Compound; Space group; System; Functional; Average volume per atom [Å³/atom]; expt.
cubic Cs₂AgScCl₆; #225; -; HSE06+D3; 27.8; -
lambda-tantalum(V) oxide; #55; -; r2SCAN+rVV10; 12.2; Ta2O5 (Pmmm): volume 12.73 Å³/atom (diffraction)
NaCl-type lanthanum phosphide; -; -; BLYP; 29.4; volume 27.34 Å³/atom (diffraction)
AuCu3-type ScGa₃; -; -; DFT-PBEsol; 16.6; volume 17.17 Å³/atom (diffraction)
orthorhombic antimony(III) sulfide (Sb₂S₃); #62; -; r2SCAN+rVV10; 24.7; -
AlGa3P4; P-43m; -; GFN1-xTB (tight binding); 22.2; -
rhombohedral Y₂CuBr; #166; -; DFT (r2SCAN); 25.3; -
rhombohedral antimony; #166; under 1.5 GPa pressure; PBE+SOC; 30.9; Sb (R-3m) at ambient pressure: volume 30.20 Å³/atom (diffraction)
wurtzite ZnS; P63mc; -; hybrid DFT (HSE06); 20.0; volume 19.81 Å³/atom (diffraction)
rhombohedral Cs₂Mn₂O(AsO₄)₂; #166; -; r2SCAN+U; 17.1; -
AuCu3-type YIn₃; -; under 8 GPa pressure; DFT (r2SCAN); 22.2; YIn3 (Pm-3m) at ambient pressure: volume 24.33 Å³/atom (diffraction)
orthorhombic TlAuO₂; #63; -; DFT (r2SCAN); 19.1; -
Ho2Pt; Pnma; -; DFT (r2SCAN); 24.3; -
tetragonal Ca₃BN₃; #123; -; DFT-PBE; 14.9; volume 14.78 Å³/atom (diffraction)
hexagonal La2O3; P-3m1; -2.4% uniaxial strain along [0001]; LAK; 16.8; unstrained La2O3 (Ia-3): volume 18.62 Å³/atom (diffraction)
tetragonal LuCu₂Si₂; #139; -; DFT-PBEsol; 14.8; -